DFT results

Task: estimate the r2SCAN+U result for CoNa2F6 [P-31m].
Answer: V/N 12.1 Å3/atom

Task: estimate the HSE06 hybrid DFT result for Be3N2 [P63/mmc].
Answer: computed E_gap 4.66 eV
Experiment gives Be3N2 (Ia-3) a band gap of 3.8 eV (film, ellipsometry).

Task: estimate the PET-OMat-S (machine-learned potential) result for β-MnO2 (-0.5% biaxial strain in the (001) plane).
Answer: V/N 9.7 Å3/atom
Measurements on unstrained MnO2 (P42/mnm) find a volume of 9.30 Å³/atom (diffraction).

Q: What does r2SCAN+rVV10 give for ZnCsAsO4 [Pna2_1]?
A: The computed E_gap is 3.88 eV.

Task: estimate the DFT (PBE) result for Y2MgPd2 [P4/mbm].
Answer: mass per unit volume 6.11 g/cm³, decomposition energy ΔE_d (compound minus competing phases) 5 meV atom⁻¹, atomization energy per atom 4.23 eV atom⁻¹ and DOS(E_F) 0.75 per eV per atom

Q: What does DFT (PBEsol) give for TlCaSr [Pnma]?
A: The E_f is -0.38 eV atom⁻¹.

Task: estimate the DFT (PBE) result for ZnHgTe2 [P3m1].
Answer: V/N 33.2 Å3/atom

Task: estimate the DFT (PBEsol) result for Co2B [I4/mcm].
Answer: V/N 8.4 Å3/atom
Experiment gives it a volume of 8.85 Å³/atom (diffraction).

Task: estimate the DFT (PBEsol) result for fluorite CdF2 (+0.8% biaxial strain in the (001) plane) (remark: doubtful).
Answer: c-axis lattice thermal conductivity at 300 K 3.455 W/(m K)
In the lab, unstrained CdF2 (Fm-3m) shows a thermal conductivity of 4.4 W/(m K) (300 K, steady-state longitudinal heat flow).

Task: estimate the r2SCAN meta-GGA result for Sn2S3Se [P1].
Answer: ε_s 8.8

Q: What does HSE06, changed by as much as spin-orbit coupling changes PBE's give for PbLiBr3 [R3c] (gap: HSE06, wavelength: 589, thickness: 500)?
A: The bandgap calculated with spin–orbit coupling (SOC) is 3.39 eV.

Q: What does r2SCAN+rVV10 give for ScYSe3 [Pnma]?
A: The mass per unit volume is 5.30 g/cm³, the decomposition energy ΔE_d (compound minus competing phases) is 52 meV atom⁻¹ and the atomization energy per atom is 5.37 eV atom⁻¹.